{"compound": "a-Mg0.43Al0.3Si0.27Ox", "method": "a learned potential", "ρ [g/cm³]": 2.740, "number density n [atoms/nm³]": 81.759, "average cation coordination number": 4.427}
{"compound": "Al4TeS3Se2", "space_group": "Cm, No. 8", "method": "PET-MAD-S 1.6 (machine-learned potential)", "atomic volume [Å^3/atom]": 26.9}
{"compound": "GeNb2O6", "space_group": "Cc, No. 9", "method": "r²SCAN", "remark": "signs depend on the cell's orientation", "13 component of the linear electro-optic tensor r [pm/V]": 7.62, "53 component of the linear electro-optic tensor r [pm/V]": 7.38, "11 component of the linear electro-optic tensor r [pm/V]": 6.23, "51 component of the linear electro-optic tensor r [pm/V]": 5.56, "62 component of the linear electro-optic tensor r [pm/V]": 3.52, "42 component of the linear electro-optic tensor r [pm/V]": 2.29}
{"compound": "Dy2CO", "space_group": "C2/c", "method": "r²SCAN", "incompressibility [GPa]": 144}
{"compound": "MnAgZnIn", "space_group": "P4mm, No. 99", "method": "HISS", "lowest zone-center optical phonon frequency (negative if imaginary) [cm-1]": 78.29}
{"compound": "SrNi4Sb2", "space_group": "R-3m, No. 166", "method": "r²SCAN", "density of electronic states at ε_F [per eV per atom]": 0.51}
{"compound": "Ba3SnP3", "space_group": "P21/c, No. 14", "system": "mobile electrons", "method": "HSE06 with spin–orbit coupling", "highest power factor normalised by the relaxation time at room temperature [×10¹⁰ W/(m K² s)]": 6.7, "highest power factor normalised by the relaxation time at 600 K [×10¹⁰ W/(m K² s)]": 14, "highest power factor normalised by the relaxation time at 900 K [×10¹⁰ W/(m K² s)]": 18}
{"compound": "FePdPt", "space_group": "I4mm, No. 107", "method": "r2SCAN with spin-orbit coupling, self-consistent", "magnetic anisotropy constant K (r²SCAN, self-consistent) [MJ/m³]": 2.63, "self-consistent r2SCAN magnetic anisotropy energy per magnetic atom [meV]": 0.701}
{"compound": "manganese tetraboride", "space_group": "P21/c, No. 14", "method": "revPBE", "elastic stiffness c33 [GPa]": 518, "elastic stiffness c44 [GPa]": 231, "elastic stiffness c66 [GPa]": 225}
{"compound": "HfFe6P4", "space_group": "P-6m2", "method": "r²SCAN", "atomic volume [Å^3/atom]": 11.8}
{"compound": "AgHg2InS4", "space_group": "Cm, No. 8", "system": "mobile electrons", "method": "r2SCAN with spin–orbit coupling", "remark": "The undoped crystal's own electrons and holes change the coefficient by 10 μV/K or more up to 10¹⁸ per cm³ at 300 K, up to 10¹⁹ at 600 K and up to 10¹⁹ at 900 K, and the second set's often at heavier doping and lower temperature too. Those values hang on the gap, and on giving electrons and holes the same relaxation time. r2SCAN usually makes a gap too narrow. HSE06 gives these bands a gap of 0.68 eV", "Seebeck coefficient α for a doping density of 1e+18/cm³ at 600 K [uV/K]": -85, "Seebeck coefficient α for a doping density of 1e+19/cm³ at 600 K [uV/K]": -99}
{"compound": "Mg3FeO4", "space_group": "P21/m, No. 11", "method": "r2SCAN+U", "modulus of elasticity in shear [GPa]": 96.6, "elastic modulus (E) [GPa]": 242, "Poisson ratio": 0.25, "mass density [g/cm³]": 4.19, "bulk modulus [GPa]": 158, "elastic anisotropy (universal index)": 0.36, "experiment": "Mg0.75Fe0.25O (alloy, Fm-3m): bulk modulus 160 GPa (300 K, spin-crossover EOS refit)"}
{"compound": "V2P5O16", "space_group": "P2/c, No. 13", "method": "r2SCAN+U", "remark": "has imaginary modes", "softest phonon mode frequency (negative if unstable) [cm-1]": -130}
{"compound": "Lu3AlO6", "space_group": "Cmc21, No. 36", "system": "missing O atom (V_O), Wyckoff site 8b, x = 0.16, y = 0.02, z = 0.27, growth conditions minimizing the defect formation energy", "method": "r2SCAN with HSE06 band edges", "remark": "further charges may be stable", "formation energy at the VBM for charge state +2 [eV]": -6.02, "formation energy at the VBM for charge state +1 [eV]": -2.72, "formation energy at the VBM for charge state 0 [eV]": 1.43}
{"compound": "KLi2BiCl6", "space_group": "R-3", "method": "r2SCAN+rVV10", "m_h (∥ ab) [m_e]": 2.8}
{"compound": "Ca2ZrO4", "space_group": "Pbam, No. 55", "method": "r²SCAN", "C11 [GPa]": 264, "C12 [GPa]": 86.6, "C13 [GPa]": 63.8, "C22 [GPa]": 179, "C23 [GPa]": 90.0, "C33 [GPa]": 298}
{"compound": "CaAu2O4", "space_group": "I41/a, No. 88", "system": "Tm substitutional on Ca (Tm_Ca), assuming phase equilibrium with the bulk decomposition products", "method": "r2SCAN with HSE06 band edges", "remark": "further charges may be stable", "formation energy at the VBM for charge state +1 [eV]": -1.09}
{"compound": "KCa(CO3)F", "space_group": "P-6m2", "method": "r²SCAN", "highest linear electro-optical (Pockels) coefficient [pm/V]": 4.05, "(n³r)_max [pm/V]": 15.5, "maximum electro-optic figure of merit n³r/ε (ε along the field) [pm/V]": 1.76}
{"compound": "orthorhombic caesium lead bromide", "space_group": "Pnma, No. 62", "system": "using the r2SCAN-rVV10 relaxed structure", "method": "DD-RSH-CAM with spin-orbit coupling", "theoretical minimum direct band gap [eV]": 2.32}
{"compound": "SrCaGe", "space_group": "Pnma", "method": "r²SCAN", "maximum phonon frequency [cm-1]": 212, "maximum longitudinal phonon frequency at the Gamma point [cm-1]": 209, "average phonon frequency [cm-1]": 126, "Θ_D from the first moment of the phonon DOS [K]": 241, "widest gap in the phonon density of states [cm-1]": 10, "zero-point energy [meV atom⁻¹]": 23.4}
{"compound": "YMgRh4", "space_group": "F-43m, No. 216", "method": "r²SCAN", "C11 [GPa]": 231, "C12 [GPa]": 135, "C44 [GPa]": 81.6}
{"compound": "Y6AsP2S3", "space_group": "C2/m, No. 12", "method": "r²SCAN", "Y–P nearest-neighbor distance [Å]": 2.78, "Y–S nearest-neighbor distance [Å]": 2.81, "Y–As nearest-neighbor distance [Å]": 2.83}
{"compound": "LiOH(001)/Ba3SiO5(001)", "method": "r2SCAN+rVV10", "work of interfacial separation [J/m^2]": 0.79, "shortest film–substrate distance [Å]": 0.97, "interface dipole barrier [eV]": 0.67}
{"compound": "Sr3GeP4", "space_group": "Pnma", "method": "r2SCAN+rVV10 shifted to the HSE06 gap", "n(0)": 3.31, "electronic dielectric constant": 10.9, "index of refraction n for 589 nm light": 3.56, "Δn (long-wavelength limit)": 0.598, "Δn(589 nm)": 1.177, "direct absorption onset at α = 1 μm⁻¹ [eV]": 1.35}
{"compound": "YCrTeO6", "space_group": "P-31c, No. 163", "method": "r2SCAN+U", "Y RMS displacement per axis at 298 K [Å]": 0.067, "Cr RMS displacement per axis at 298 K [Å]": 0.059, "Te RMS displacement per axis at 298 K [Å]": 0.054, "O RMS displacement per axis at 298 K [Å]": 0.075}
{"compound": "MgNbRuGa", "space_group": "F-43m, No. 216", "method": "r2SCAN with spin–orbit coupling", "VB spin splitting [meV]": 0.00, "energy separation of the spin-split conduction bands [meV]": 0.00, "spin-splitting coefficient α_CB [eV Å]": 0.07}
{"compound": "magnesium metagermanate ilmenite", "system": "Ti substitutional on Ge (Ti_Ge), site fraction 1/8", "method": "r2SCAN-L", "remark": "doubtful: it includes the strain energy of another functional's geometry", "substitution energy [eV]": -4.28}
{"compound": "TaV2B4", "space_group": "Immm, No. 71", "method": "r²SCAN", "shortest B–B distance [Å]": 1.79, "V–B nearest-neighbor distance [Å]": 2.23, "Ta–B nearest-neighbor distance [Å]": 2.37}
{"compound": "La4NiIr2", "space_group": "C2/m", "method": "r²SCAN", "ε_2^inter(3 eV)": 13, "ε_2^inter(5 eV)": 7.3}
{"compound": "GaV2Cl6", "space_group": "C2/m, No. 12", "method": "r2SCAN+U+rVV10", "atomic volume [Å^3/atom]": 22.4}
{"compound": "Au8ZnGe2", "space_group": "C2/m, No. 12", "method": "r²SCAN", "number of 4p electrons per germanium atom in filled states": 2.8, "occupied Ge 4p band center relative to the Fermi level [eV]": -4.15}
{"compound": "β-SbO2", "space_group": "C2/c", "method": "r²SCAN", "effective longitudinal optical phonon frequency [meV]": 61}